Calculated properties

1. ordered TaMoSe2.5S1.5, two-dimensional crystal: GGA-PBEsol formation energy -0.86 eV per atom
2. tetragonal ordered Cd0.5Hg0.5S (P-4m2, No. 115): PET-OMAD-S (machine-learned potential) bulk modulus B0 59 GPa
3. NiSi3P4 (I-42m), +2% biaxial strain in the (001) plane: GGA-PBEsol frequency of the lowest Γ-point optical mode (negative values denote imaginary frequencies) 129.7 cm-1, mean κ_lat (T = 300 K) 34.02 W m-1 K-1, in-plane (⊥ c) lattice thermal conductivity at 300 K 35.79 W m-1 K-1, κL along the c axis at 300 K 30.49 W m-1 K-1, κl,avg (300 K, no isotope scattering) 35.19 W m-1 K-1 [lab value: unstrained NiSi3P4 (I-42m): thermal conductivity 10 W/(m K) (polycrystal, 300 K, PPMS thermal transport option)]
4. rhombohedral Li2Ga2Al (R-3m, No. 166): r2SCAN, for the best-conducting or the mean polarisation energy of the lowest-lying plasmon mode for the most conducting or the mean polarization 13.49 eV
5. hexagonal Sr2CrVO6 (P6_3mc, No. 186): r2SCAN+U volumetric mass density 5.17 g/cm^3, energy relative to competing phases 95 meV atom⁻¹
6. monoclinic ordered Sn0.75Ge0.25Se2 (P2/m, No. 10), two-dimensional crystal, layer number N = 1: PBE+D3(BJ) cleavage energy 0.37 J/m^2
7. monoclinic La2CuTiO6 (P2_1/m, No. 11): r²SCAN cell volume per atom 12.4 Å3/atom
8. orthorhombic Sb2AsClBr2 (Pmn2_1, No. 31): MACE-MPA-0+D3(BJ) (machine-learned potential) cell volume per atom 28.7 Å3/atom
9. chalcopyrite CuAlS2 (I-42d), (110) surface, atoms: as cut: r²SCAN surface semilocal IP 4.95 eV, surface electron affinity Eea calculated with a semilocal XC functional 2.70 eV
10. orthorhombic InGaBP3 (Imm2, No. 44): GGA-PBEsol bulk modulus B0 95 GPa
11. monoclinic germanium arsenide (C2/m, No. 12): r²SCAN volumetric mass density 4.92 g/cm^3, energy relative to competing phases -13 meV atom⁻¹, cohesive energy 3.44 eV per atom [lab value: density 5.37 g/cm³ (SiAs type, directly measured density)]
12. orthorhombic boron nitride (Fmm2, No. 42): rev-vdW-DF2 cell length a 2.514 Å, lattice constant b 6.575 Å, lattice parameter c 4.347 Å, volumetric mass density 2.295 g/cm^3, average distance from each atom to its closest neighbor 1.450 Å, smallest first-neighbour distance of boron 1.450 Å [lab value: BN (zincblende, F-43m): density 3.45 g/cm³ (298 K)]
13. Cs2NaPd3Tl4 (R3m): r²SCAN largest site-resolved magnetic moment 0.03 μ_B, Js 0.02 T, Fermi-level spin polarization magnitude 22 %
14. cubic Ag6PdCl8 (Fm-3m, No. 225): r²SCAN total magnetic moment per atom 0.00 μ_B/atom
15. TlSe-type In0.5Ga0.5Se: GGA-PBE volumetric mass density 5.30 g/cm^3, energy relative to competing phases 61 meV atom⁻¹, cohesive energy 3.04 eV per atom, electronic density of states at the Fermi level N(EF) 0.03 per eV per atom
16. hexagonal YZn5 (P6/mmm, No. 191): GGA-PBEsol (remark: without LO-TO splitting) highest optical phonon frequency at Γ 251 cm-1